First-principles data

Mg2Al3Si5 in P4/mmm | r2SCAN, from the optical spectrum | plasma frequency ωp of the free electrons: 10.80 eV
TiPd3 in Pmmn, (001) biaxial strain, ε = +3% | r²SCAN | cell volume per atom: 15.3 A^3/atom [lab value: unstrained TiPd3 (Pm-3m): volume = 13.94 Å³/atom (diffraction)]
Sr3BiO5 in P1 | r²SCAN | density: 5.60 g/cm^3 | energy relative to competing phases: 119 meV atom⁻¹ | cohesive energy of the solid: 4.76 eV/atom
GeTiSe3 in R-3 | rev-vdW-DF2 | magnetization M: 0.00 μB/atom
2H-WS2 in P63/mmc, F on S's site | DD-RSH-CAM | emission FWHM at 300 K for electron capture in charge state +1: 0.39 eV
Cd3N2 in R-3c | HSE06 | electronic density of states near the Fermi level (within about 0.2 eV): 0.076 states/eV per atom
ScZr2Cu in P4mm | r²SCAN (remark: metallic, and in good metals electrons carry most of the heat) | Pugh's ductility index (B/G): 2.01 | longitudinal sound velocity: 5.00 km s⁻¹ | transverse acoustic velocity: 2.73 km s⁻¹ | average speed of sound: 3.05 km s⁻¹ | Debye temperature: 332 K | minimum lattice thermal conductivity: 0.78 W m⁻¹ K⁻¹
HfTaSi2 in P21/m | r²SCAN | density: 10.81 g/cm^3 | energy relative to competing phases: 117 meV atom⁻¹ | cohesive energy of the solid: 6.55 eV/atom | DOS at the Fermi level: 0.38 per eV per atom